r2SCAN+SOC predicts that SbTeCl (P3m1, No. 156) has a r2SCAN gap with the coupling of 0.97 eV.
r2SCAN predicts that SrAuGe (Pmmm, No. 47) has a field gradient Vzz (Ge) of 3.55 ×10²¹ V/m², a quadrupole coupling size (Ge) of 16.8 MHz and a highest NQR line (Ge) of 2.78 MHz.
HSE06 gives ordered Sn0.75Ge0.25O (I4mm, No. 107) (remark: doubtful: it includes the strain energy of another functional's geometry) an energy of mixing from SnO and GeO in the P4/nmm structure of 6.732 meV/atom.
r2SCAN predicts that Ni2ZnSi (Fm-3m, No. 225) has a states at the Fermi level per eV per atom of its element (Ni 3d) of 0.47, a states at the Fermi level per eV per atom of its element (Zn 3d) of 0.013 and a states at the Fermi level per eV per atom of its element (Si 3p) of 0.36.
r2SCAN+rVV10 gives Sr3Ca3As4P2 (P-62m, No. 189) (remark: without LO-TO splitting) a top optical phonon of 355 cm⁻¹.
In the lab, TeO2 (alpha, tetragonal paratellurite, P41212) shows an electronic permittivity of 5.38 (single crystal, along c, 300 K, FT-IR reflectance). In the lab, TeO2 (phase not stated) shows a refractive index of 2.26 (at 633 nm, circularly polarised light). In the lab, TeO2 (tellurite, Pbca) shows a size of the birefringence of 0.35 (single crystal, at 671 nm). r2SCAN shifted to the HSE06 gap predicts that TeO2 (Ima2, No. 46) has a refractive index at long wavelengths of 2.10, an electronic permittivity of 4.40, a refractive index at 589 nm of 2.18, a birefringence at long wavelengths of 0.236, a birefringence at 589 nm of 0.287 and a Abbe number of 18.
r2SCAN predicts that Cu2MnSnTe2S2 (C2, No. 5) has a Neel temperature of 27 K, a mean field temperature of 40 K, a Curie Weiss temperature of -67 K and a magnon bandwidth of 5.5 meV.
Measurements on GaN (wurtzite, P63mc) find a band gap of 3.5 eV (300 K). DD-RSH-CAM gives rock-salt GaN (Fm-3m) a theoretical smallest direct gap of 4.313 eV.